{"compound": "ScC", "space_group": "Pnma", "method": "DFT-r2SCAN", "cell volume per atom [Å^3/atom]": 12.4}
{"compound": "PdSe3SrY", "space_group": "Cmcm", "method": "DFT-r2SCAN", "cell volume per atom [Å^3/atom]": 24.8}
{"compound": "H4GeNBr3", "space_group": "R3", "method": "DFT (LDA)", "remark": "doubtful: it relaxed to a cell whose proportions differ from the given one's by over 8%", "cell volume per atom [Å^3/atom]": 17.2}
{"compound": "RbMgAsO4·6H2O", "space_group": "Pmn21", "method": "r²SCAN+rVV10", "cell volume per atom [Å^3/atom]": 9.6}
{"compound": "TaNi2", "space_group": "P6/mmm", "method": "DFT-r2SCAN", "cell volume per atom [Å^3/atom]": 12.9, "measured": "TaNi2 (I4/mmm): volume = 13.11 Å³/atom (diffraction)"}
{"compound": "AgBiCuO4", "space_group": "Imma", "method": "DFT-r2SCAN", "cell volume per atom [Å^3/atom]": 13.7}
{"compound": "NiS2SeSi", "space_group": "C2/m", "method": "rev-vdW-DF2", "cell volume per atom [Å^3/atom]": 20.6}
{"compound": "AgCs2NbS4", "space_group": "Fddd", "method": "HSEsol", "cell volume per atom [Å^3/atom]": 31.8, "measured": "volume = 32.21 Å³/atom (diffraction)"}
{"compound": "HgPb3Se3Te", "space_group": "R3m", "method": "optB88-vdW", "cell volume per atom [Å^3/atom]": 30.4}
{"compound": "AsB2N", "space_group": "P-4m2", "method": "GFN1-xTB (tight binding)", "cell volume per atom [Å^3/atom]": 9.6}
{"compound": "V2AlB6", "space_group": "P6/mmm", "method": "DFT-r2SCAN", "cell volume per atom [Å^3/atom]": 8.0}
{"compound": "LaSF", "space_group": "P63/mmc", "method": "AM05", "cell volume per atom [Å^3/atom]": 19.1, "measured": "LaSF (P4/nmm): volume = 18.96 Å³/atom (diffraction)"}
{"compound": "stannite Ag2SnTe4Zn", "method": "DFT-PBEsol", "cell volume per atom [Å^3/atom]": 31.2}
{"compound": "AgBaPdSr", "space_group": "Amm2", "system": "+1% equibiaxial strain in (001)", "method": "MS1", "cell volume per atom [Å^3/atom]": 32.1}
{"compound": "Al3Mo4Ti", "space_group": "Im-3m", "method": "DFT-r2SCAN", "cell volume per atom [Å^3/atom]": 15.2}
{"compound": "B4BiN4", "space_group": "P-3", "method": "vdW-DF3-opt2", "cell volume per atom [Å^3/atom]": 12.2}
{"compound": "Ru4SnTa2Zn", "space_group": "R-3m", "method": "DFT-HSE06", "cell volume per atom [Å^3/atom]": 15.1}
{"compound": "AlGaS4Zn", "space_group": "I-4", "system": "pressure: 2 GPa", "method": "DFT-PBEsol", "cell volume per atom [Å^3/atom]": 19.6}
{"compound": "Sr2CuWO6", "space_group": "I4/m", "method": "DFT-r2SCAN", "cell volume per atom [Å^3/atom]": 12.4, "measured": "volume = 12.32 Å³/atom (diffraction)"}
{"compound": "MoCr2Ge", "space_group": "Ama2", "system": "-2% biaxial strain in the (010) plane", "method": "MACE-MPA-0 (machine-learned potential)", "cell volume per atom [Å^3/atom]": 13.0}
{"compound": "FeB-type titanium monosilicide", "method": "MACE-MPA-0 (a learned potential that was trained on PBE), at its own relaxed structure and not DFT's", "cell volume per atom [Å^3/atom]": 14.7}
{"compound": "CuGa8In2", "space_group": "P4/mmm", "method": "DFT-r2SCAN", "cell volume per atom [Å^3/atom]": 19.4}
{"compound": "Al3LaSi2", "space_group": "P6/mmm", "method": "DFT-r2SCAN", "cell volume per atom [Å^3/atom]": 18.8}
{"compound": "SnNb6Se8", "space_group": "P-3", "method": "DFT-r2SCAN", "cell volume per atom [Å^3/atom]": 20.5}
{"compound": "CuTe2Zr", "space_group": "P21/m", "method": "r²SCAN+rVV10", "cell volume per atom [Å^3/atom]": 24.7}
{"compound": "COZr3", "space_group": "R-3", "method": "DFT-r2SCAN", "cell volume per atom [Å^3/atom]": 14.9}
{"compound": "Cu6SnTa6SiO22", "space_group": "R-3", "method": "r²SCAN+U", "cell volume per atom [Å^3/atom]": 11.3}
{"compound": "NbRu3", "space_group": "I4/mmm", "system": "uniaxially strained by -3.6% along [001]", "method": "DFT-r2SCAN", "cell volume per atom [Å^3/atom]": 14.5}
{"compound": "Cr2C (dichromium carbide)", "space_group": "Fddd", "system": "-3% equibiaxial strain in (001)", "method": "DFT-r2SCAN", "cell volume per atom [Å^3/atom]": 8.5}
{"compound": "MgTe", "space_group": "F-43m", "system": "+1% uniaxial strain along [001]", "method": "DFT-PBEsol", "cell volume per atom [Å^3/atom]": 33.5, "measured": "unstrained MgTe (P63mc): volume = 33.00 Å³/atom (diffraction)"}
{"compound": "CoCr2Rh", "space_group": "I4/mmm", "method": "DFT-r2SCAN", "cell volume per atom [Å^3/atom]": 12.9}
{"compound": "alpha-tellurium dioxide", "space_group": "P41212", "system": "uniaxially strained by -1.2% along [100]", "method": "DFT-PBEsol", "cell volume per atom [Å^3/atom]": 14.5, "measured": "unstrained TeO2 (P41212): volume = 14.70 Å³/atom (diffraction)"}